According to r²SCAN, LuInO3 [P6_3cm, hexagonal] has a volume of 13.5 Å³/atom.
According to r²SCAN+rVV10, Rb3NpPu2S6 [C2/m] has a volume of 28.4 Å³/atom.
At the r²SCAN level, GdNi2Ir3 [P6/mmm, hexagonal] shows a volume of 15.7 Å³/atom.
At the MACE-MPA-0 (machine-learned potential) level, PdNi2AgIn2 [Cmmm] shows a volume of 18.5 Å³/atom.
At the SG4 level, TaN [P63/mmc] shows a volume of 10.6 Å³/atom. Experiment gives TaN (P63/mmc) a volume of 9.89 Å³/atom (diffraction).
According to LDA, orthorhombic IrSi has a volume of 13.8 Å³/atom. Experiment gives it a volume of 13.99 Å³/atom (diffraction).
At the r²SCAN level, Lu6IO12 [R-3, rhombohedral] shows a volume of 13.0 Å³/atom.
According to HSE06, HfAl5 [Cmmm, orthorhombic] (+1% [001] uniaxial strain) has a volume of 17.0 Å³/atom.
At the r²SCAN level, Mg2Zn4TeSSe4 [C2/m, monoclinic] shows a volume of 19.9 Å³/atom.
At the rev-vdW-DF2 level, Ta6TeS3 [Amm2] shows a volume of 19.0 Å³/atom.
At the r²SCAN level, Fe4PtPd2Ni3 [P4mm] shows a volume of 12.6 Å³/atom.
According to r²SCAN, In2S3 [Fddd, orthorhombic] has a volume of 23.1 Å³/atom. When In2S3 (R-3c) is measured, the volume is 21.83 Å³/atom (diffraction).
According to r²SCAN, LiBa3CeMgCd4As7 [R3m, rhombohedral] has a volume of 27.1 Å³/atom.
According to r²SCAN, ScHf3N4 [Pm-3m, cubic] has a volume of 11.5 Å³/atom.
According to HSE06, rock salt HfN (-1.2% [111] uniaxial strain) has a volume of 11.5 Å³/atom. Measurements on unstrained HfN (Fm-3m) find a volume of 11.53 Å³/atom (diffraction).
According to r²SCAN+rVV10, CsLi2P [R-3m, rhombohedral] has a volume of 25.1 Å³/atom.